Simulation summary

Formula; Space group; Case; experimental value; Functional; Remark; Result
BaPt5Si3; #63; -; -; DFT-r2SCAN; -; DOS at EF 0.35 per eV per atom
Pd6Ag5S; #71; -; -; DFT-r2SCAN; -; "intraband plasma frequency 3.25 eV; √⟨v_F²⟩ 4.36 ×10⁵ m/s; λ × ρ0 21.2 ×10⁻¹⁶ Ω m²; lowest Drude plasma frequency 2.99 eV; Drude plasma energy (maximum over directions) 3.59 eV; resistivity × MFP along the best axis 18.1 ×10⁻¹⁶ Ω m²"
Sr2Pd3P3; #71; -; -; DFT-r2SCAN; -; formation enthalpy -1.01 eV/atom
NaMnPuCl6; #163; -; -; DFT-HSE06; -; calculated E_gap 3.61 eV
magnesium sulfide/ZnMgS (Zn fraction 0.125) grown on GaAs(001); -; -; -; HSE06+SOC; -; "conduction band offset of the second layer with respect to the first layer -0.110 eV; valence band offset of the first layer with respect to the second layer -0.173 eV; calculated Eg(first layer) 4.534 eV; calculated Eg(second layer) 4.251 eV"
orthorhombic AgF2; -; -; -; DFT-r2SCAN; -; "per-axis rms displacement of Ag atoms from equilibrium at 298 K 0.105 Å; per-axis rms displacement of F atoms from equilibrium at 298 K 0.138 Å"
MnSnO4; Cmmm; -; -; r2SCAN+U; -; volume per atom 10.7 Å3/atom
aluminogermanate sodalite Na4Al3Ge3O12Br; -; -; -; DFT-r2SCAN; signs depend on the cell's orientation; ionic contribution to the Pockels coefficient r41 -0.07 pm/V
CaYSi4; I-4m2; -; -; DFT-r2SCAN; -; "average QTAIM charge of Ca 1.36 e; average QTAIM charge of Y 1.64 e; average QTAIM charge of Si -0.75 e"
montroydite (HgO); Pnma; -; -; r2SCAN+SOC; -; "undoped electrical conductivity over relaxation time along the a axis at 900 K 0.0028 ×10¹⁸ per Ω m s; intrinsic b-axis conductivity per unit relaxation time (σb/τ) at T = 900 K 0.0019 ×10¹⁸ per Ω m s; intrinsic c-axis conductivity normalised by the relaxation time τ at 900 K 0.00097 ×10¹⁸ per Ω m s"
monoclinic KYW2O8; -; T/K = 600; -; DFT-r2SCAN; -; "lattice thermal conductivity κL 1.6 W/(m·K); monoisotopic lattice thermal conductivity 1.6 W/(m·K); κL at 100 nm grain size 1.5 W/(m·K); thermal diffusivity of the lattice 0.55 mm²/s; constant-volume volumetric heat capacity ρc_v 2.88 MJ/(m³ K); heat-capacity-weighted phonon–phonon linewidth in per cent of frequency 4.5"
CuBeF4; P21/c; -; -; r2SCAN+U+rVV10; the magnetic order is undecided; "maximum on-site magnetic moment 0.82 Bohr magnetons; Js 0.00 T; energy change from FM to the most stable non-FM ordering -0.5 meV per magnetic atom"
Tb6CoTe2; #26; -; -; r2SCAN+rVV10; -; volume per atom 26.2 Å3/atom
GeIrSe; #4; Br_Se, 2a site at (0.34, 0.26, 0.94); -; r2SCAN with HSE06 band edges; -; "zero-phonon line energy E_ZPL for capture of a hole by the defect with charge 0 0.76 eV; lattice relaxation energy for hole capture by the 0 charge state 0.18 eV; ⟨ħω⟩ (h⁺ capture, initial q = 0) 24 meV; lower bound on the HR factor for hole capture at charge 0 7.7; classical NMP hole-capture barrier (initial charge state 0) 0.45 eV; vertical emission energy for radiative hole capture by the 0 state 0.58 eV"
AgMg2InTe4; #121; -; -; r2SCAN+rVV10; -; compression modulus 41 GPa
Y2RuCuC; #123; -; -; DFT-r2SCAN; -; "rigidity modulus 59.3 GPa; tensile modulus 152 GPa; Poisson's ratio 0.28; ρ 6.30 g cm⁻³; inverse volume compressibility 113 GPa; universal anisotropy factor AU 2.3"
Rb3Ce2CdS6; C2/m; -; -; r2SCAN+rVV10; -; "per-atom electron population of the occupied Rb(4p) states 6.0; occupied Rb 4p band center relative to the Fermi level -11.18 eV; per-atom electron population of the occupied Ce(5d) states 2.0; per-atom electron population of the occupied Ce(4f) states 1.1; occupied Ce 4f band center relative to the Fermi level -0.88 eV; per-atom electron population of the occupied Cd(4d) states 10"
K7Fe5S10; #15; -; -; r2SCAN+rVV10; -; "S a-axis RMS displacement at 298 K 0.121 Å; square root of the b-axis mean-square displacement of S at 298 K 0.137 Å; 298 K rms displacement ⟨u_c²⟩^(1/2) of sulfur atoms 0.131 Å"
amorphous (Al2O3)0.37(BaO)0.342(SiO2)0.219(ZrO2)0.068; -; -; -; r2SCAN+rVV10; a learned potential made the glass; "electronic dielectric constant 2.81; zero-frequency dielectric constant 9.41"
IrPtZn4Si2; P-6m2; -; -; DFT-r2SCAN; -; compression modulus 158 GPa
Pt6InGe; #123; -; -; DFT-r2SCAN; -; "rigidity modulus 63.2 GPa; tensile modulus 173 GPa; Poisson's ratio 0.37; ρ 18 g cm⁻³; inverse volume compressibility 225 GPa; universal anisotropy factor AU 0.29"
Mg4ZnO5; #12; -; -; an optimally tuned hybrid with spin-orbit coupling; -; calculated E_gap 6.93 eV
ZnGeAs2; #33; -; ZnGeAs2 (I-42d): volume 22.40 Å³/atom (diffraction); DFT-r2SCAN; -; volume per atom 22.5 Å3/atom
Ag6ZnAl2; #15; -; -; DFT-r2SCAN; -; "magnitude of the Al quadrupole coupling constant 1.58 MHz; position of the highest-frequency peak in the aluminum NQR spectrum 0.468 MHz"
CrB-type YGe; -; -; -; DFT-r2SCAN; -; "per-atom electron population of the occupied Y(4d) states 2.1; occupied Y 4d band center relative to the Fermi level -2.15 eV; per-atom electron population of the occupied Ge(4s) states 1.3; occupied Ge 4s band center relative to the Fermi level -8.80 eV; per-atom electron population of the occupied Ge(4p) states 2.9; occupied Ge 4p band center relative to the Fermi level -2.80 eV"
magnesium tungstate (010)–iridium(001) interface; -; -; -; r2SCAN+rVV10 with HSE06 band edges; -; n-SBH 1.10 eV
InGaSeS; #164; -; -; DFT-HSE06; -; calculated E_gap 1.70 eV
NiV2Se4; C2/m; -; -; DFT-r2SCAN; -; "elastic stiffness C44 58.0 GPa; elastic stiffness C55 45.5 GPa; elastic stiffness C66 33.0 GPa; elastic stiffness C15 -11.2 GPa; elastic stiffness C25 6.4 GPa; elastic stiffness C35 1.2 GPa"
VW2Si6; I4/mmm; -; -; DFT-r2SCAN; -; "rigidity modulus 190 GPa; tensile modulus 442 GPa"
KAuCl4; #14; n-type carriers; -; HSE06+SOC; -; "Seebeck coefficient (1e+18 cm⁻³ doping, 600 K) -646 μV K⁻¹; Seebeck coefficient (1e+19 cm⁻³ doping, 600 K) -448 μV K⁻¹; Seebeck coefficient (1e+20 cm⁻³ doping, 600 K) -257 μV K⁻¹; Seebeck coefficient (1e+21 cm⁻³ doping, 600 K) -81 μV K⁻¹"
CuFe2(P2O7)2; #14; -; -; r2SCAN+U; -; "Bader volume averaged over Cu sites 13.2 Å³; Bader volume averaged over Fe sites 7.5 Å³; Bader volume averaged over P sites 2.8 Å³; Bader volume averaged over O sites 15.8 Å³"
Zr4SiC2P; #187; -; -; DFT-r2SCAN; -; "per-atom electron population of the occupied Zr(4d) states 2.9; per-atom electron population of the occupied Si(3p) states 2.8; occupied Si 3p band center relative to the Fermi level -2.50 eV; per-atom electron population of the occupied C(2p) states 3.3; occupied C 2p band center relative to the Fermi level -3.06 eV; per-atom electron population of the occupied P(3p) states 3.8"